First-principles data

With MACE-MPA-0 (machine-learned potential), we obtain for HfVW (P3m1) an atomic volume of 17.1 Å3/atom.
With r2SCAN+rVV10, we obtain for BaCdO2 (Pnma) an atomic volume of 16.7 Å3/atom. Experiment gives it a volume of 16.86 Å³/atom (diffraction).
Calculations on SrYGa3O7 (Cmm2) with r2SCAN yield an atomic volume of 13.7 Å3/atom.
Calculations on Y4CuGa12 (Im-3m) with r2SCAN yield an atomic volume of 18.5 Å3/atom.
With HSE06, we obtain for HfMoSi2C4 (P3m1) an atomic volume of 12.2 Å3/atom.
Calculations on Hf4CoGa (P4/nbm) with r2SCAN yield an atomic volume of 18.8 Å3/atom.
Calculations on Mo2O3 (R-3c) with r2SCANh yield an atomic volume of 10.7 Å3/atom.
Calculations on SrPdTeO6 (P-31c) with r2SCAN+rVV10 yield an atomic volume of 13.9 Å3/atom.
Calculations on BaAgZn2 (R-3m) with r2SCAN yield an atomic volume of 25.6 Å3/atom.
Calculations on IrAsTe (Pmn21) (+2% biaxial strain in the (100) plane) with SevenNet-0 (machine-learned potential) yield an atomic volume of 21.3 Å3/atom.
With MACE-MPA-0 (machine-learned potential), we obtain for Ga4AlP3As2 (Imm2) an atomic volume of 21.9 Å3/atom.
Calculations on BaSi2 (P4332) (+1% biaxial strain in the (111) plane) with r2SCAN yield an atomic volume of 25.9 Å3/atom. Experiment gives unstrained BaSi2 (P-3m1) a volume of 25.20 Å³/atom (diffraction).